Simulation summary

[PBEsol+DMFT] Ti₆CON [P4₂nm]: electronic heat capacity coefficient = 13.221 mJ/(mol K²)
[DFT-r2SCAN] Mg2Pt3Ga [R-3m]: formation energy relative to the convex hull = 46 meV per atom, cohesive energy per atom = 4.69 eV/atom, DOS(EF) = 0.23 per eV per atom, γ_bare = 3.30 mJ/(mol K²), crystal density = 11.74 g/cm³, E_form (SOC) = -0.785 eV/atom
[DFT-r2SCAN] Ca₂AgSi [Fm3̄m]: lowest Γ-point phonon frequency excluding acoustic modes (imaginary reported as negative) = 78.22 cm^-1, average linear CTE at room temperature = 16.82 ppm/°C, Grüneisen coefficient at a temperature of 300 K = 1.470, Cp(300 K) = 98.36 J/(mol K), S_298.15 = 156.40 J/(mol K)
[DFT-r2SCAN] ZnNb₂Se₄ [C2/m]: formation energy relative to the convex hull = 102 meV per atom, cohesive energy per atom = 4.37 eV/atom, DOS(EF) = 0.35 per eV per atom, γ_bare = 5.81 mJ/(mol K²), crystal density = 6.66 g/cm³
[DFT-r2SCAN] face-centered cubic Au: λe-ph = 0.21, superconducting critical temperature Tc = 0.00 K, anisotropic superconducting transition temperature = 0.00 K, γ (with electron-phonon mass enhancement) = 0.77 mJ/(K² mol of formula units), D(EF) including both spins = 0.27 per eV per atom, plasma frequency = 9.1 eV [measured: electron–phonon coupling constant 0.13 (femtosecond pump-probe reflectivity), Sommerfeld coefficient 0.749 mJ/(mol K²) (fcc), plasma energy 9.03 eV (Drude fit by eye to infrared optical constants)]
[DFT-r2SCAN] ScPdAl₂ [Cmcm]: formation energy relative to the convex hull = 0.0 meV per atom, cohesive energy per atom = 4.64 eV/atom, DOS(EF) = 0.42 per eV per atom, γ_bare = 3.96 mJ/(mol K²), crystal density = 4.94 g/cm³
[r2SCAN+rVV10] Gd₈CrTe₁₃Cl [Cmc2₁]: formation energy relative to the convex hull = 0.0 meV per atom, cohesive energy per atom = 4.72 eV/atom, DOS(EF) = 0.03 per eV per atom, γ_bare = 1.6 mJ/(mol K²), crystal density = 7.51 g/cm³, E_form (SOC) = -1.585 eV/atom
[r2SCAN+U] Fe₃(BO₃)F₃ [P6₃/m]: vibrational entropy S_vib at T = 50 K = 11 J/(mol K), vibrational entropy S_vib at T = 100 K = 47 J/(mol K), vibrational entropy S_vib at T = 200 K = 130 J/(mol K), vibrational entropy S_vib at T = 298 K = 199 J/(mol K), vibrational entropy S_vib at T = 600 K = 346 J/(mol K), vibrational entropy S_vib at T = 1000 K = 465 J/(mol K)